First-principles data

Within r2SCAN meta-GGA, Ga4Pd4La3 [Immm] is found to have a reflectance at 450 nm of 43 %, a reflectance at 550 nm of 47 %, a reflectance at 633 nm of 55 % and a reflectance at 650 nm of 58 %. SnF4 [I41/amd] was studied in r2SCAN meta-GGA, where its computed direct gap Eg^dir equals 4.38 eV and its computed electronic band gap Eg with SOC included equals 4.39 eV. Within r2SCAN meta-GGA, K2B6H6 [Fm-3m] (remark: without LO-TO splitting) is found to have a highest Γ-point phonon frequency of 2581 cm⁻¹. Within AMSET without the carriers' screening of phonons (r2SCAN's bands fitted to HSE06's, with spin-orbit coupling), ordered Mg0.75Zn0.25O [Pmn2_1] is found to have a p-type carrier mobility at 900 K computed with AMSET of 0.0 cm²/(V s), a (S²σ)_max for hole doping (AMSET, T = 900 K) of 1.2 μW/(cm K²), a p-type Seebeck coefficient S (10¹⁹ cm⁻³, 900 K, AMSET) of 620 μV/K, a ZT_max (p-type, T = 900 K, κph assumed) of 0.11, a μh (AMSET, 900 K, second-best axis) of 0.0 cm²/(V s) and a 1/τ_POP (holes, pure crystal, 900 K) of 939.9 per ps. Within r2SCAN+rVV10, Rb6SeI2Br2 [C2/m] is found to have an E_above_hull of 59 meV per atom, a cohesive energy Ec of 2.86 eV atom⁻¹, a density of 3.11 g/cc and a ΔEf with SOC of -1.623 eV atom⁻¹. B2 ScPt [Pm-3m] was studied in r2SCAN+D3, where its a equals 3.266 Å. In experiments on it, a = 3.27 Å (diffraction). Within r2SCAN meta-GGA, SnAg3Y4 [I4/mmm] is found to have an elastic constant C11 of 115 GPa, an elastic constant C12 of 43.7 GPa, an elastic constant C13 of 55.1 GPa, an elastic constant C33 of 102 GPa, an elastic constant C44 of 34.5 GPa and an elastic constant C66 of 21.9 GPa. RhLi2Ge2 [R-3m] was studied in r2SCAN meta-GGA, where its per-atom electron population of the occupied Rh(4d) states equals 8.5, its rhodium 4d band centre (filled states only, Fermi level at zero) equals -2.83 eV, its per-atom electron population of the occupied Ge(4s) states equals 1.4, its germanium 4s band centre (filled states only, Fermi level at zero) equals -8.97 eV, its per-atom electron population of the occupied Ge(4p) states equals 3.0 and its germanium 4p band centre (filled states only, Fermi level at zero) equals -3.47 eV. Within r2SCAN meta-GGA, Al2Zn3Ag2 [C2/m] is found to have a bandwidth of hyperbolic dispersion of 0.00 eV and an avg. Im ε_inter for λ from 800 to 2500 nm of 58. Within DFT (PBEsol), TiHfSb [P-62m] is found to have a V/N of 19.6 Å^3/atom. Within r2SCAN meta-GGA, AlGaPd4La2 [P-3m1] is found to have a Vzz(La) of -9.81 ×10²¹ V/m², an asymmetry parameter of the electric field gradient at La of 0.00, a La quadrupolar coupling constant CQ (absolute value) of 48.9 MHz, a highest La NQR frequency of 10.5 MHz, a Vzz(Ga) of 9.95 ×10²¹ V/m² and an asymmetry parameter of the electric field gradient at Ga of 0.00. Ca2MgAl3 [R-3m] was studied in HSE06 hybrid DFT, where its V/N equals 22.9 Å^3/atom. GaFe2Ti5C5 [P4/mmm] (double counting: fixed, bands: r2scan, kelvin: 600) was studied in r2SCAN+DMFT at 600 K with a fixed double counting, where its smaller of the magnetic-ion shares of the valence and conduction band edge states in DMFT, taken as 0 when no gap exists or a wide band sets it equals 0.00 %. Within r2SCAN+rVV10 shifted to the HSE06 gap, K3TeF [Pm-3m] is found to have a direct absorption edge (α = 10 μm⁻¹) of 4.11 eV, an absorption coefficient at 589 nm from direct transitions of 0.00 per μm and an ideal solar cell efficiency η (thickness L = 0.5 μm, direct absorption) of 1.2 %. Within r2SCAN+rVV10, Bi4Y5S [I4/m] is found to have a formation enthalpy of -1.32 eV atom⁻¹. Within DFT (PBEsol), K2Rb3CsAs2 [P3m1] ([0001] axis strained uniaxially by -1%) is found to have a lowest Γ-point phonon frequency excluding acoustic modes (imaginary reported as negative) of 37.73 cm⁻¹. Within r2SCAN+D3(BJ), Zr3S4Te2 [P3m1] is found to have a V/N of 25.3 Å^3/atom. Within r2SCAN meta-GGA, Zn5Ag5Ca2 [Pmmm] is found to have an elastic constant C44 of 29.4 GPa, an elastic constant C55 of 28.4 GPa and an elastic constant C66 of 27.6 GPa. Within RPBE, the (1 1 0) surface of Heusler InTiCu2 is found to have an E_ads(H) from RPBE of -0.49 eV, a RPBE adsorption energy of OH of -1.176 eV and an E_ads(H) − E_ads(OH) (RPBE) of 0.69 eV. orthorhombic indium vanadate (temperature: 300, grain: 20, mass of: In, mass: 24.3) was studied in Boltzmann equation in the hybrid HSE06, with In's mass set to 24.3, where its coherence fraction κC/κL at 300 K (HSE06 phonon BTE, one element's mass changed) equals 2.46 %, its four-phonon scattering fraction for heat-carrying phonons at 300 K (BTE, HSE06, one element's mass changed) equals 7.2 %, its phonon mean free path at 50% cumulative lattice thermal conductivity at 300 K (BTE, HSE06, one element's mass changed) equals 39.4 nm, its HSE06 phonon BTE thermal conductivity in the a direction at 300 K with a modified mass for one atomic species equals 18.60 W m-1 K-1, its κph,b (300 K, HSE06 BTE, modified mass for one atomic species) equals 13.36 W m-1 K-1 and its κ_lat,c (300 K, BTE, HSE06, mass substitution on one element) equals 13.16 W m-1 K-1. Within r2SCAN + SOC, Pt5Fe3 [C2/c] is found to have a magnetocrystalline anisotropy energy per unit volume of 1.24 MJ/m³, a magnetocrystalline anisotropy field μ₀H_A of 2.6 T, a magnetic hardness parameter √(K/(μ₀M_s²)) of 1.05, an upper bound on (BH)_max of 280 kJ/m³ and a spin magnetization of 1.19 T. CdNiZr [Cmcm] was studied in r2SCAN meta-GGA, where its compression modulus equals 102 GPa. Within r2SCAN+D4, AuLa2LiO2Se2 [P-4m2] is found to have a V/N of 19.1 Å^3/atom. Within DFT (PBEsol), PdCo2Si2 [P3m1] is found to have a net magnetic moment μ of 0.24 μ_B/atom. Within r2SCAN+rVV10, Ag3SiTe3 [P-3] is found to have a compression modulus of 24 GPa. Within r2SCAN meta-GGA, ordered YIn1.5Ga1.5 [Pmmm] is found to have a maximum ρλ over the transport axes of 15.1 ×10⁻¹⁶ Ω m². Na2YbP2O7 [P-1] was studied in r2SCAN meta-GGA, where its E_above_hull equals 56 meV per atom, its cohesive energy Ec equals 5.21 eV atom⁻¹, its density equals 4.09 g/cc and its ΔEf with SOC equals -2.634 eV atom⁻¹. Sb2PoSe2 [R3m] was studied in r2SCAN+rVV10, where its D(EF) with spin-orbit interaction equals 0.004 per eV per atom. Ni8Co4Mn [C2/m] was studied in r2SCAN + SOC, where its magnetocrystalline anisotropy energy per unit volume equals 0.33 MJ/m³, its magnetocrystalline anisotropy energy equals 0.022 meV per magnetic atom, its magnetocrystalline anisotropy field μ₀H_A equals 0.60 T, its magnetic hardness parameter √(K/(μ₀M_s²)) equals 0.47, its upper bound on (BH)_max equals 365 kJ/m³ and its spin magnetization equals 1.36 T. Within r2SCAN+U+rVV10, NiKAsCl6 [P312] is found to have a me* (∥ ab) of 20 mₑ and an electron effective mass me* along the c direction of 17 mₑ. NbSr5N5 [Pbcm] was studied in r2SCAN meta-GGA, where its density-of-states mass of conduction electrons equals 0.42 mₑ, its effective conduction band density of states (300 K) equals 6.9e+18 cm⁻³, its E_CB2 − E_CB1 equals 0.48 eV, its valence-band hole effective mass equals 5.5 mₑ, its valence-band density-of-states effective mass equals 9.2 mₑ and its effective DOS Nv (T = 300 K) equals 7e+20 cm⁻³. BaCa2MgSi2O8 [P-3] was studied in r2SCAN meta-GGA, where its formation enthalpy equals -3.27 eV atom⁻¹.